We ran DFT (r2SCAN) on SrInAsO in P63mc and found that its electric field gradient Vzz at O is 6.23 ×10²¹ V/m², its electric field gradient asymmetry η at the oxygen nucleus is 0.00, its unsigned quadrupole coupling constant (QCC) of O is 3.86 MHz and its highest O NQR frequency is 1.16 MHz.

When Ag2CdSiTe4 in I-4 is calculated with a search for other structures (r2SCAN, from learned potentials' guesses), the energy of the lowest competing structure found in a search relative to this crystal is 7 meV per atom.

When Sc2MgRh4In in R-3m is calculated with DFT (r2SCAN), the Fermi-level DOS projected onto Sc 3d orbitals (per eV per Sc atom) is 0.32, the Fermi-level DOS projected onto Rh 4d orbitals (per eV per Rh atom) is 0.25, the Fermi-level DOS projected onto In 5s orbitals (per eV per In atom) is 0.065 and the Fermi-level DOS projected onto In 5p orbitals (per eV per In atom) is 0.37.

In the lab, CdInBr3 (Pnma) shows a = 9.447, b = 4.105 Å (on the paper's own axes). We ran DFT (r2SCAN) on CdInBr3 in Pnma and found that its ρ is 5.013 g/cm3, its average nearest-neighbor distance ⟨dNN⟩ is 2.838 Å, its unit cell dimension a is 9.681 Å, its b-axis length is 4.122 Å, its unit cell dimension c is 15.50 Å and its average Cd-site bond length (6 nearest neighbors) is 2.800 Å.

When interstitial S in Zr3TiN4 in R-3m is calculated with DFT (r2SCAN) (remark: with the framework broken), the single-atom sulfur binding energy in the host is -4.44 eV.

We ran HSE06+SOC on Bi3InTe6 in R3m and found that its Seebeck coefficient α at 300 K without doping is -30 μV/K and its Seebeck coefficient α at 600 K without doping is -40 μV/K.

When Bi2VO4 in P2/m is calculated with r2SCAN+U+rVV10 (remark: the magnetic order is undecided), the total magnetic moment per atom is 0.18 μB/atom.

When CsKGeBr4 in I4mm is calculated with r2SCAN+rVV10, the unsigned quadrupole coupling constant (QCC) of K is 1.38 MHz, the highest K NQR frequency is 0.692 MHz, the electric field gradient Vzz at Ge is -0.181 ×10²¹ V/m², the electric field gradient asymmetry η at the germanium nucleus is 0.00, the unsigned quadrupole coupling constant (QCC) of Ge is 0.858 MHz and the highest Ge NQR frequency is 0.143 MHz.

We ran hybrid DFT (HSE06) on Ba2PbO3 in P-1 and found that its heat of formation is -2.08 eV atom⁻¹.

When AgGe2SbTe4 in R-3m is calculated with DFT (r2SCAN), the total magnetic moment per atom is 0.00 μB/atom.

When barium phosphinate in Ccce is calculated with hybrid DFT (HSE06), the calculated Eg (1L) is 6.47 eV.

We ran DFT (r2SCAN) on Sr2Fe2Si2C in C2/m and found that its average partial charge on strontium by Bader partitioning is 1.37 e, its average partial charge on iron by Bader partitioning is -0.13 e, its average partial charge on silicon by Bader partitioning is -0.64 e and its average partial charge on carbon by Bader partitioning is -1.22 e.

When a Si self-interstitial in parawollastonite (monocalcium silicate) in P21/c (optimal growth conditions for forming the defect) is calculated with r2SCAN with HSE06 band edges, the defect formation energy at mid-gap is 2.57 eV.

We ran MS1 on HfMo2Se2Te4 in P3m1 (lattice parameters set to TiMo2Se2Te4 values) (remark: doubtful: so small a gap may close between the k-points) and found that its calculated bandgap is 0.02 eV.

When Ba3Lu2O5Se in P4/mmm is calculated with DFT (r2SCAN), the calculated bandgap is 3.08 eV.

When SrCa(O2)2 in C2 is calculated with DFT (r2SCAN), the total magnetic moment per atom is 0.00 μB/atom.